Simulation summary

| Compound | Space group | System | Functional | Remark | Result | measured |
|---|---|---|---|---|---|---|
| LaNi2Si2 | I4/mmm | - | r2SCAN | - | superconducting gap Δ 0.11 meV; λ$_{L}$ 51 nm; coherence length ξ 620 nm; γ (with electron-phonon mass enhancement) 10 mJ/(K² mol of formula units); spin-summed Fermi-level DOS 0.59 per eV per atom; ħΩ_p 4.6 eV | - |
| InS | Pnnm | (010) surface, ending in S over In, from the bulk band edges | r2SCAN | - | VBM depth below vacuum 6.80 eV | - |
| Ho$_{5}$V$_{2}$O$_{12}$ | P$\bar{1}$ | - | r2SCAN+U shifted to the HSE06 gap | - | refractive index at 589 nm in a direction 17° from the a axis 0.01; 589 nm refractive index for polarization 17° off the c-axis 2.16; index of refraction at 589 nm for polarization perpendicular to the ac-plane 2.38 | - |
| MgCu$_{2}$In | Fm$\bar{3}$m | - | r2SCAN | - | Cu 3d PDOS at E$_{F}$ (states/eV/Cu atom) 0.053; In 5s PDOS at E$_{F}$ (states/eV/In atom) 0.047; In 5p PDOS at E$_{F}$ (states/eV/In atom) 0.41 | - |
| Tl3CeBr2Cl6 | P2/m | - | r2SCAN+rVV10 | - | mean Tl Bader volume 30.4 Å³; mean Ce Bader volume 17.8 Å³; mean Br Bader volume 40.9 Å³; mean Cl Bader volume 33.3 Å³ | - |
| LaYInGa(110) slab | P4mm | 5.2 Å film | LDA | - | E$_{vac}$ − E$_{F}$ 3.29 eV | - |
| Ba$_{3}$Sr$_{3}$SnPb$_{2}$Ge$_{3}$ | C2 | - | HSE12s+SOC | - | calculated band gap 0.00 eV | - |
| Sc$_{2}$AuGe | P2$_{1}$/m | - | r2SCAN | - | single-crystal elastic constant C46 -2.6 GPa | - |
| YCuZnAs2 | P3m1 | - | HSE06 + spin-orbit coupling | - | undoped electrical conductivity over relaxation time at room temperature 0.0012 ×10¹⁸ per Ω m s; undoped electrical conductivity over relaxation time at 600 K 0.14 ×10¹⁸ per Ω m s; undoped electrical conductivity over relaxation time at 900 K 0.93 ×10¹⁸ per Ω m s | - |
| CeAgAs$_{2}$ | P4/nmm | - | MACE-MPA-0 (machine-learned potential) | - | formation energy per atom -0.79 eV/atom | - |
| ZrNi$_{2}$Si$_{2}$ | I4/mmm | - | r2SCAN | - | cell volume per atom 13.6 A^3/atom | volume = 13.61 Å³/atom (diffraction) |
| KCd$_{4}$P$_{3}$ | R$\bar{3}$m | - | r2SCAN | - | splitting of the top two valence bands 0.00 eV | - |
| LaCoIn2Te | P4/mmm | - | r2SCAN+rVV10 | - | unscreened Drude plasma frequency ħω_p 2.50 eV; lowest of the three principal unscreened plasma energies 2.24 eV; energy of the lowest plasmon mode 11.89 eV; solar-weighted absorptance of an optically thick sample 57 %; luminous transmittance T$_{lum}$ for a 10 nm thin film 27 %; hyperbolic bandwidth 0.00 eV | - |
| Sr3FeRhO6 | R-3c | - | r2SCAN+U | - | average vibrational frequency of the strontium atoms 148 cm⁻¹; average vibrational frequency of the iron atoms 232 cm⁻¹; average vibrational frequency of the rhodium atoms 262 cm⁻¹; average vibrational frequency of the oxygen atoms 393 cm⁻¹ | - |
| CuZnO$_{2}$ | P3m1 | -2% uniaxial strain along [1-100] | r2SCAN | - | cell volume per atom 11.5 A^3/atom | - |
| GdIrSi3 | I4mm | - | r2SCAN | - | elastic shear modulus 67.8 GPa; Young modulus 175 GPa; Poisson's ratio 0.29; mass density 8.38 g cm⁻³; bulk modulus B 136 GPa; universal anisotropic index 0.04 | - |
| KTlSnTe$_{2}$ | C2/m | - | r2SCAN+rVV10 | - | principal component of the electric field gradient at the potassium site 0.83 ×10²¹ V/m²; asymmetry parameter of the electric field gradient at K 0.90; absolute value of eQV_zz/h at the potassium nucleus 1.21 MHz; frequency of the uppermost K NQR line 0.681 MHz; principal component of the electric field gradient at the thallium site -18.3 ×10²¹ V/m²; asymmetry parameter of the electric field gradient at Tl 0.32 | - |
| Au$_{4}$Be$_{3}$ | I4/mmm | - | r2SCAN | - | N(E$_{F}$) 0.21 per eV per atom | - |
| arsenopyrite-type RuSbS | - | electrons as charge carriers | r2SCAN + spin-orbit coupling | The undoped crystal's own electrons and holes change the coefficient by 10 μV/K or more up to 10¹⁹ per cm³ at 900 K, and the second set's often at heavier doping and lower temperature too. Those values hang on the gap, and on giving electrons and holes the same relaxation time. r2SCAN usually makes a gap too narrow. HSE06 gives these bands a gap of 1.49 eV | S at carrier concentration 1e+18 cm⁻³ and T = 300 K -594 μV K⁻¹; S at carrier concentration 1e+19 cm⁻³ and T = 300 K -398 μV K⁻¹; S at carrier concentration 1e+20 cm⁻³ and T = 300 K -218 μV K⁻¹; S at carrier concentration 1e+21 cm⁻³ and T = 300 K -119 μV K⁻¹ | - |
| Li$_{2}$AgF$_{3}$ | P$\bar{3}$m1 | at 4.5 GPa | AM05 | - | cell volume per atom 9.7 A^3/atom | - |
| LaCu$_{2}$/4H-SiC(0001) Schottky junction | - | - | r2SCAN with HSE06 band edges | this method failed its lab check | electron injection barrier 1.34 eV; hole injection barrier 1.79 eV | - |
| CsRbSF$_{6}$ | P3m1 | - | LDA | doubtful: it includes the strain energy of another functional's geometry | formation energy per atom -2.36 eV/atom | - |
| ScNi$_{2}$Cu | I4/mmm | - | r2SCAN | - | small-sphere absorption in water over the 400–700 nm range 16 μm²/μm³; small-sphere absorption in water over the 700–1350 nm range 3.6 μm²/μm³ | - |
| AgAuI$_{6}$ | P$\bar{1}$ | - | r2SCAN+rVV10 | - | convex hull distance ΔE$_{hull}$ 36 meV/atom; cohesive energy per atom 2.03 eV/atom; mass density 5.48 g cm⁻³; ΔE$_{f}$ with SOC -0.063 eV/atom | - |
| MgGaN | P4/nmm | p-type conduction | r2SCAN + spin-orbit coupling | The undoped crystal's own electrons and holes change the coefficient by 10 μV/K or more up to 10²¹ per cm³ at 300 K, up to 10²¹ at 600 K and up to 10²¹ at 900 K, and the second set's often at heavier doping and lower temperature too. Those values, of which some even have their sign reversed, hang on the overlap, and on giving electrons and holes the same relaxation time. r2SCAN can close a real gap | S at carrier concentration 1e+18 cm⁻³ and T = 300 K -1 μV K⁻¹; S at carrier concentration 1e+19 cm⁻³ and T = 300 K -1 μV K⁻¹; S at carrier concentration 1e+20 cm⁻³ and T = 300 K -1 μV K⁻¹; S at carrier concentration 1e+21 cm⁻³ and T = 300 K -2 μV K⁻¹ | - |
| Sr$_{2}$InTaO$_{6}$ | P2$_{1}$/c | electrons as charge carriers | HSE06 + spin-orbit coupling | - | S at carrier concentration 1e+18 cm⁻³ and T = 900 K -704 μV K⁻¹; S at carrier concentration 1e+19 cm⁻³ and T = 900 K -506 μV K⁻¹; S at carrier concentration 1e+20 cm⁻³ and T = 900 K -312 μV K⁻¹; S at carrier concentration 1e+21 cm⁻³ and T = 900 K -138 μV K⁻¹ | - |
| ordered Mg$_{0.5}$Hg$_{0.5}$Se | Cm | - | r2SCAN+rVV10 | - | density of states effective mass for electrons 0.14 m_0; conduction-band effective DOS at room temperature 1.3e+18 cm⁻³; energy distance from the lowest conduction band to the next 2.93 eV; hole effective mass m$_{h}$* 0.90 m_0; hole density-of-states effective mass 3.2 m_0; N$_{V}$ (300 K) 1.4e+20 cm⁻³ | - |
| Ti$_{2}$WNb$_{2}$C$_{5}$ | R3m | hafnium substitutional on niobium (Hf$_{\mathrm{Nb}}$) (site 2 of 2), 1 in 8 | r2SCAN+SOC | doubtful: the cells may differ in a second way, such as a distortion that only some of them made, so their differences needn't come from the stated change | DOS near E$_{F}$ (about ±0.4 eV) 0.283 states/eV per atom | - |
| Hf2FeCo | Fm-3m | - | r2SCAN | - | saturation magnetization 0.22 T; spin polarisation at the Fermi level 49 % | - |
| indium(II) telluride (InTe) | P$\bar{6}$m2 | - | r2SCAN+rVV10 and r2SCAN | - | dimensionless Fröhlich coupling strength for electrons 0.193; polaron binding energy E$_{pol}$ (electron) 3.8 meV; e⁻ polaron eff. mass 0.10 m_0; Fröhlich polaron coupling constant for holes 0.367; polaronic binding energy of a hole 7.4 meV; m$_{pol}$ (holes) 0.21 m_0 | - |
| CoPtCu | P4/nmm | - | r2SCAN | - | Co 3d electron count per atom (filled states) 7.7; barycentre of the filled part of the Co 3d band referenced to the Fermi energy -2.86 eV; Pt 5d electron count per atom (filled states) 9.1; barycentre of the filled part of the Pt 5d band referenced to the Fermi energy -3.63 eV; Cu 3d electron count per atom (filled states) 9.8; barycentre of the filled part of the Cu 3d band referenced to the Fermi energy -2.68 eV | - |
| ordered Sc$_{0.5}$Ga$_{0.5}$N | Pmn2$_{1}$ | - | PET-OMAD-S (machine-learned potential) | - | directionally averaged lattice thermal conductivity κ$_{L}$ at room temperature 51.15 W m-1 K-1; mean κ$_{lat}$ of the monoisotopic crystal at room temperature 52.87 W m-1 K-1 | - |